{"formula": "Pt3Sr4", "sg": "P4/mmm, no. 123", "xc": "r²SCAN", "fraction of incident solar radiation absorbed by a flat surface [%]": 45, "−ε′/ε″ (633 nm)": 0.67, "reflectivity at 633 nm [%]": 62, "luminous transmittance in daylight (10 nm film) [%]": 43}
{"formula": "SnSrS3", "sg": "Pnma, no. 62", "case": "temperature: 300", "xc": "self-consistent phonons (a learned potential corrected by r2SCAN+rVV10, on DFT's structure as the potential relaxed it when warm)", "minimum static SCPH frequency in the supercell at room temperature with a machine-learned potential corrected to r2SCAN [1/cm]": 30, "static-limit frequency of the lowest-lying mode that doubles the unit cell, from SCPH at room temperature with a machine-learned potential corrected to the r2SCAN level [1/cm]": 30, "static frequency of the lowest-lying zone-centre optic mode at room temperature by SCPH with an interatomic potential corrected to the r2SCAN level [1/cm]": 51, "anharmonicity measure σ at room temperature from SCPH with an r2SCAN+rVV10-corrected potential": 0.22, "V(300 K) from SCPH with an ML potential corrected to r²SCAN [A^3/atom]": 22.88, "vibrational free energy at room temperature from SCPH with an r2SCAN-corrected potential [meV atom⁻¹]": -14.5}
{"formula": "SnRuCoMg", "sg": "F-43m, no. 216", "xc": "r²SCAN", "volume [A^3/atom]": 15.0}
{"formula": "MgB", "sg": "P6_3/mmc, no. 194", "xc": "phonons alone in PBEsol, at 300 K", "electron mean free path at room temperature [nm]": 26.9}
{"formula": "α-Ti", "sg": "P63/mmc", "case": "+1.6% biaxial strain in the (0001) plane, other dimensions held", "xc": "WC", "N(E) within ~0.2 eV of EF [states/eV per atom]": 1.087, "average vF [10⁵ m/s]": 2.730, "strain energy per atom [meV atom⁻¹]": 7.521, "average in-plane stress (tensile positive) [GPa]": 4.288}
{"formula": "antiperovskite AlSc3C", "xc": "r²SCAN", "ρ_calc [g cm⁻³]": 3.16, "energy above the convex hull of competing phases [meV atom⁻¹]": -145, "cohesion energy [eV/atom]": 5.35, "electronic density of states at the Fermi level N(EF) [per eV per atom]": 0.09}
{"formula": "TiCrSiO5", "sg": "C2, no. 5", "xc": "r2SCAN+U", "net magnetic moment μ [μB per atom]": 0.00}
{"formula": "Bi2PrO4I", "sg": "P4/mmm, no. 123", "case": "+1% uniaxial strain parallel to [100]", "xc": "SevenNet-l3i5 (machine-learned potential)", "strain energy per atom [meV atom⁻¹]": 0.646, "tension-positive uniaxial stress [GPa]": 1.045}
{"formula": "Fe2UP2", "sg": "I4/mmm, no. 139", "xc": "r²SCAN", "net magnetic moment μ [μB per atom]": 0.22}
{"formula": "Pb3C2O6F2", "sg": "C2, no. 5", "xc": "r2SCAN+rVV10", "energy above the convex hull of competing phases [meV atom⁻¹]": 9}
{"formula": "YKF2I2", "sg": "R3m, no. 160", "case": "two-dimensional crystal, 1L nanosheet", "xc": "PBE+D3(BJ)", "cleaving energy [J/m^2]": 0.79}
{"formula": "PtIr", "sg": "P-6m2, no. 187", "xc": "PBEsol", "phonon resistivity ρph parallel to c at room temperature [μΩ·cm]": 17.34, "electron-phonon coupling constant λ": 0.671, "electron MFP at room temperature [nm]": 2.972}
{"formula": "AuSrSi", "sg": "I-4m2, no. 119", "case": "(112)-oriented surface", "xc": "r²SCAN", "surface energy per unit area [J/m^2]": 0.68}
{"formula": "Ni2Ta", "sg": "I4/mmm, no. 139", "case": "+2% uniaxial strain parallel to [110]", "xc": "PET-MAD-S 1.6 (machine-learned potential)", "strain energy per atom [meV atom⁻¹]": 4.951, "tension-positive uniaxial stress [GPa]": 6.171}
{"formula": "Cd2SrSbAs", "sg": "P2_1/m, no. 11", "xc": "r2SCAN+rVV10", "effective mass of electrons [m_e]": 0.16}
{"formula": "GaInMg5", "sg": "P4/mmm, no. 123", "case": "wavelength: 250, thickness: 10", "xc": "PBEsol, for the best-conducting or the mean polarisation", "remark": "above a zero of ε1 at 0.82 eV that is too damped to count", "lowest plasmon energy (best-conducting or mean polarization) [eV]": 11.36}
{"formula": "LiFe2(PO4)2", "sg": "Cm", "xc": "r2SCAN+U", "formation energy from the elements [eV/atom]": -2.28}
{"formula": "MoGeSi", "sg": "I4mm, no. 107", "xc": "r²SCAN", "formation energy from the elements [eV/atom]": -0.26}
{"formula": "ThCs2Cl6", "sg": "Fm-3m, no. 225", "measured": "ThCs2Cl6 (P-3m1): formation enthalpy = -2128 kJ/mol (298 K, solution calorimetry in hydrochloric acid)", "xc": "PBEsol", "formation energy from the elements [eV/atom]": -2.21}
{"formula": "AlSeCl", "sg": "Pnnm, no. 58", "xc": "HSE06", "calculated Eg [eV]": 4.68}
{"formula": "Al2GaBP4", "sg": "Pm, no. 6", "case": "(001) in-plane biaxial strain of +2%", "xc": "HSE06@PBE", "calculated Eg [eV]": 1.57}
{"formula": "Al2Ge", "sg": "I4/mcm, no. 140", "case": "in the Hf2Ge lattice", "xc": "PBEsol", "N(E) within ~0.2 eV of EF [states/eV per atom]": 0.421, "isotropically averaged Drude plasma energy [eV]": 9.568, "Drude plasma frequency for light polarized in the basal plane [eV]": 8.840, "ωp ∥ c [eV]": 10.88, "direction-averaged ρλ [10⁻¹⁶ Ω m²]": 7.165, "ρ0λ within the basal plane [10⁻¹⁶ Ω m²]": 7.971}
{"formula": "Nb3NaSe6", "sg": "P-62m, no. 189", "xc": "r2SCAN+rVV10", "ρ_calc [g cm⁻³]": 5.05, "energy above the convex hull of competing phases [meV atom⁻¹]": 34, "cohesion energy [eV/atom]": 4.84, "electronic density of states at the Fermi level N(EF) [per eV per atom]": 0.55}
{"formula": "Al3BN2P2", "sg": "P-4m2, no. 115", "xc": "PBEsol", "formation energy from the elements [eV/atom]": -0.78}
{"formula": "Cs5MnO4", "sg": "P-1", "xc": "r²SCAN", "ρ_calc [g cm⁻³]": 4.66, "energy above the convex hull of competing phases [meV atom⁻¹]": 43, "cohesion energy [eV/atom]": 3.25}
{"formula": "Ru3LaB2", "sg": "P6/mmm, no. 191", "xc": "PBEsol", "N(E) within ~0.4 eV of EF [states/eV per atom]": 0.746, "GH [GPa]": 104.3, "Young's modulus (Voigt–Reuss–Hill average) [GPa]": 271.8, "stiffness matrix element C11 [GPa]": 375.1, "stiffness matrix element C12 [GPa]": 175.3, "stiffness matrix element C13 [GPa]": 148.6}
{"formula": "Au2NbMg", "sg": "Fm-3m, no. 225", "xc": "r²SCAN", "volume [A^3/atom]": 17.7}
{"formula": "rocksalt YS", "sg": "Fm-3m, no. 225", "xc": "LDA", "N(E) within ~0.4 eV of EF [states/eV per atom]": 0.405}
{"formula": "NiTiGeSb", "sg": "P4/nmm, no. 129", "xc": "r2SCAN+rVV10", "formation energy from the elements [eV/atom]": -0.37}
{"formula": "Sr2UN3Br", "sg": "P63/mmc", "xc": "HSE06", "calculated Eg^dir [eV]": 2.09}
{"formula": "hcp Zn", "sg": "P6_3/mmc, no. 194", "case": "(0001) in-plane biaxial strain of -2.4%", "measured": "unstrained Zn (P63/mmc): plasma energy = 10.01 eV, plasma energy = 10 eV", "xc": "PBEsol+D3(BJ)", "N(E) within ~0.2 eV of EF [states/eV per atom]": 0.198, "isotropically averaged Drude plasma energy [eV]": 9.554, "Drude plasma frequency for light polarized in the basal plane [eV]": 8.615, "ωp ∥ c [eV]": 11.20, "direction-averaged ρλ [10⁻¹⁶ Ω m²]": 8.642, "ρ0λ within the basal plane [10⁻¹⁶ Ω m²]": 10.15}
{"formula": "P–Be complex in Al6Ga30N36", "xc": "VASP (HSE06 on PBE+U geometries)", "defect level above the VBM [eV]": 1.332, "deep-level transient spectroscopy (DLTS) peak temperature [K]": 643, "emitted photon energy hν [eV]": 1.88, "rate coefficient for radiative electron capture [10⁻¹³ cm³/s]": 0.986}